First-principles data

thortveitite-type Mn2P2O7 (C2/m, #12); PBEsol+U (remark: without LO-TO splitting); highest-frequency Γ mode without LO–TO splitting: 1074 cm⁻¹
barium zinc mercury arsenide (Ba4Zn3HgAs4) (P1, #1); DFT-PBEsol (remark: without LO-TO splitting); highest-frequency Γ mode without LO–TO splitting: 178 cm⁻¹
Sr2AlNbO6 (Fm-3m), +3% uniaxial strain along [111]; DFT-r2SCAN (remark: without LO-TO splitting); highest-frequency Γ mode without LO–TO splitting: 828 cm⁻¹
yttrium aluminum selenide (YAlSe3) (Pm, #6); r2SCAN+rVV10 (remark: without LO-TO splitting); highest-frequency Γ mode without LO–TO splitting: 419 cm⁻¹
zinc telluride (ZnTe) (P6_3mc, #186); r2SCAN+rVV10 (remark: without LO-TO splitting); highest-frequency Γ mode without LO–TO splitting: 206 cm⁻¹ [expt.: ZnTe (zinc blende, F-43m): highest zone-centre phonon 177 cm⁻¹ (single crystal, 300 K, off-resonance Raman)]
Ba2Gd2Si4O13 (C2/c, #15); DFT-r2SCAN (remark: without LO-TO splitting); highest-frequency Γ mode without LO–TO splitting: 1059 cm⁻¹
potassium copper zirconium sulfide (KCuZrS3) (Cmcm, #63); DFT-r2SCAN (remark: without LO-TO splitting); highest-frequency Γ mode without LO–TO splitting: 338 cm⁻¹
Cs4BeAs2 (R-3m); DFT-PBEsol (remark: without LO-TO splitting); highest-frequency Γ mode without LO–TO splitting: 769 cm⁻¹
zirconium vanadium germanide (ZrVGe) (I4/mmm, #139); DFT-r2SCAN (remark: without LO-TO splitting); highest-frequency Γ mode without LO–TO splitting: 287 cm⁻¹
Ag2CdHfSe2Te2 (Fmm2, #42); DFT-PBEsol (remark: without LO-TO splitting); highest-frequency Γ mode without LO–TO splitting: 226 cm⁻¹
O3-NaScO2; DFT-r2SCAN (remark: without LO-TO splitting); highest-frequency Γ mode without LO–TO splitting: 542 cm⁻¹
rubidium cobalt phosphide (RbCo2P2) (I4/mmm, #139); DFT-r2SCAN (remark: without LO-TO splitting); highest-frequency Γ mode without LO–TO splitting: 397 cm⁻¹
CdZn2HgSeTe3 (Cm, #8), -1% (001) biaxial strain; DFT-r2SCAN (remark: without LO-TO splitting); highest-frequency Γ mode without LO–TO splitting: 185 cm⁻¹
GeS (P3m1, #156); rVV10 (remark: without LO-TO splitting); highest-frequency Γ mode without LO–TO splitting: 325 cm⁻¹
Cu5O2(AsO4)2 (P-1); r2SCAN+U (remark: without LO-TO splitting); highest-frequency Γ mode without LO–TO splitting: 836 cm⁻¹
K2GaH5 (P4/mmm); PBEsol+D3(BJ) (remark: without LO-TO splitting); highest-frequency Γ mode without LO–TO splitting: 1484 cm⁻¹
In2Al2N3As (Pm, #6), -3% biaxial (001) strain at constant perpendicular cell length; DFT-r2SCAN (remark: without LO-TO splitting); highest-frequency Γ mode without LO–TO splitting: 702 cm⁻¹
B19 MoRh (Pmma), +2.4% uniaxial strain along [010], other dimensions held; HISS (remark: without LO-TO splitting); highest-frequency Γ mode without LO–TO splitting: 223 cm⁻¹
half-Heusler TiPtGe (F-43m), +2% uniaxial strain along [001]; SOGGA11 (remark: without LO-TO splitting); highest-frequency Γ mode without LO–TO splitting: 248 cm⁻¹
chalcopyrite AgGaS2 (I-42d, #122); OFR2 (remark: without LO-TO splitting); highest-frequency Γ mode without LO–TO splitting: 355 cm⁻¹ [expt.: highest zone-centre phonon 368.3 cm⁻¹ (E(TO) mode)]
Cu2CdGeSeTe3 (Cm), -0.75% biaxial strain in the (001) plane; DFT-r2SCAN (remark: without LO-TO splitting); highest-frequency Γ mode without LO–TO splitting: 236 cm⁻¹
sodium oxide (Na2O2) (P-62m, #189); DFT-r2SCAN (remark: without LO-TO splitting); highest-frequency Γ mode without LO–TO splitting: 861 cm⁻¹ [expt.: highest zone-centre phonon 794 cm⁻¹ (powder, Raman)]
CuGaTeS (Cc, #9); HSEsol (remark: without LO-TO splitting); highest-frequency Γ mode without LO–TO splitting: 341 cm⁻¹
BaSbF5 (Pbcm, #57); DFT-r2SCAN (remark: without LO-TO splitting); highest-frequency Γ mode without LO–TO splitting: 528 cm⁻¹
MgZnO2 (R3m), at 4 GPa; DFT-PBEsol (remark: without LO-TO splitting); highest-frequency Γ mode without LO–TO splitting: 560 cm⁻¹
cesium aluminum oxide (Cs3AlO3) (P2_1/c, #14); DFT-r2SCAN (remark: without LO-TO splitting); highest-frequency Γ mode without LO–TO splitting: 750 cm⁻¹
copper platinum fluoride (CuPtF6) (R-3, #148); PET-OMat-S (machine-learned potential) (remark: without LO-TO splitting); highest-frequency Γ mode without LO–TO splitting: 532 cm⁻¹
iron aluminum fluoride (FeAlF5) (Immm, #71); MACE-MPA-0 (machine-learned potential) (remark: without LO-TO splitting); highest-frequency Γ mode without LO–TO splitting: 635 cm⁻¹
lanthanum yttrium scandium selenide (LaY2ScSe6) (R3, #146); r2SCAN+rVV10 (remark: without LO-TO splitting); highest-frequency Γ mode without LO–TO splitting: 225 cm⁻¹
Sr2RhSbO6 (P21/c); DFT-r2SCAN (remark: without LO-TO splitting); highest-frequency Γ mode without LO–TO splitting: 718 cm⁻¹
wolframite-type NiMoO4, -1.2% axial strain in the [100] direction; PET-OMat-S (machine-learned potential) (remark: not the ground state; without LO-TO splitting); highest-frequency Γ mode without LO–TO splitting: 808 cm⁻¹ [expt.: unstrained NiMoO4 (P2/c): highest zone-centre phonon 852 cm⁻¹ (polycrystal, 295 K, Raman spectroscopy)]
hexagonal La(OH)3; DFT-r2SCAN (remark: without LO-TO splitting); highest-frequency Γ mode without LO–TO splitting: 3795 cm⁻¹ [expt.: highest zone-centre phonon 3616 cm⁻¹ (hexagonal, powder, FT-IR)]